PbAg<sub>2</sub>S<sub>2</sub> (P-3m1, No. 164) by PET-OMat-S (machine-learned potential) -> formation enthalpy -0.23 eV atom⁻¹
IrSiS (P2<sub>1</sub>/c, No. 14) by DFT-r2SCAN -> ρ 8.76 g/cm3, energy above the convex hull of competing phases -24 meV atom⁻¹, cohesive energy of the solid 5.64 eV atom⁻¹
Li5Sr4Mg11P4 (P4/nmm) by DFT-r2SCAN -> average volume per atom 22.1 Å3/atom
calcium dichloride (CaCl<sub>2</sub>) (Fm-3m, No. 225) by DFT (LDA) -> average volume per atom 23.2 Å3/atom; vs measured: CaCl2 (Pnnm): volume = 28.09 Å³/atom (diffraction)
Zr<sub>8</sub>TiO (C2/m, No. 12) by DFT-r2SCAN -> net magnetization 0.00 μ_B/atom
Ba<sub>2</sub>BeB<sub>6</sub>O<sub>12</sub> (I-42m, No. 121) by DFT-r2SCAN -> calculated smallest valence-to-conduction band separation at the same k-point 3.85 eV
LaRu<sub>6</sub>Pd<sub>2</sub>Ga<sub>8</sub> (I4/mmm, No. 139) by a learned potential, Reuss's bound at 300 K, on a structure that the potential relaxed and DFT didn't -> K<sub>R</sub> (300 K, MLIP) 160.6 GPa
ZnScGaO4 (R3m) by DFT-r2SCAN -> electron effective mass m* 0.37 m_0
burnt lime (CaO), external pressure of 4 GPa by DFT-PBEsol (remark: without LO-TO splitting) -> highest optical phonon frequency at Γ 298 cm⁻¹; vs measured: CaO (Fm-3m) at ambient pressure: highest zone-centre phonon = 311 cm⁻¹
Nb<sub>2</sub>B (Cmcm, No. 63) by DFT-PBEsol -> Allen–Dynes logarithmic average frequency 23.5 meV, London magnetic penetration depth of the defect-free crystal 42 nm, superconducting coherence length in the clean limit 789 nm, λ × mean-squared phonon energy 373 meV²
GeMoO4 (I41/a) by DFT-r2SCAN -> average volume per atom 12.6 Å3/atom
CdMg<sub>3</sub>SSe<sub>3</sub> (R3m, No. 160) by DFT-PBEsol -> ε(0) 7.8
Pb<sub>2</sub>S<sub>5</sub>O<sub>6</sub>(SO<sub>4</sub>) (P1, No. 1) by DFT-PBE -> net magnetization 0.00 μ_B/atom
Ti2NbCN2 (I4mm) by PET-OMAD-S (machine-learned potential) -> formation enthalpy -1.43 eV atom⁻¹
K2TeS2 (Imm2) by GW (G0W0 from r2SCAN) -> calculated band gap 2.45 eV
KFeO2 (P3221) by r2SCAN+U -> ρ 3.31 g/cm3, energy above the convex hull of competing phases 41 meV atom⁻¹
La<sub>2</sub>MgTl (Fm-3m, No. 225) by DFT-PBEsol -> average volume per atom 29.8 Å3/atom
In<sub>2</sub>GaAlP<sub>4</sub> (I-4, No. 82) by DFT-r2SCAN -> clamped-ion permittivity ε<sub>∞</sub> computed with the r2SCAN functional 8.96
Tl2Pb5F12 (I4/mmm) by r2SCAN+rVV10 -> formation enthalpy -2.43 eV atom⁻¹
Li3IrAl2 (P-3m1) by DFT-r2SCAN -> ρ 4.97 g/cm3, energy above the convex hull of competing phases 21 meV atom⁻¹, cohesive energy of the solid 3.67 eV atom⁻¹, density of states at the Fermi level 0.42 per eV per atom
Ti<sub>2</sub>PtAl (I4/mmm, No. 139) by DFT (LDA) (remark: doubtful: it includes the strain energy of another functional's geometry) -> formation enthalpy -0.75 eV atom⁻¹
AlB2-type TiB2 (P6/mmm) by DFT-PBE -> modulus of rigidity (G) 256 GPa, modulus of elasticity 574 GPa; vs measured: shear modulus = 259 GPa (polycrystal, dynamic resonance), Young's modulus = 560 GPa (ceramic, >95% dense)
zirconium(IV) molybdate (ZrMo<sub>2</sub>O<sub>8</sub>) (P2<sub>1</sub>3, No. 198) by r2SCAN+U -> ρ 3.51 g/cm3, energy above the convex hull of competing phases 11 meV atom⁻¹; vs measured: ZrMo2O8 (monoclinic, C2/c): density = 4.771 g/cm³ (powder, X-ray density, X-ray diffraction)
Ba<sub>2</sub>La<sub>7</sub>In<sub>3</sub>O<sub>3</sub>(010) surface (Cmmm, No. 65) by DFT-PBE -> workfunction 2.26 eV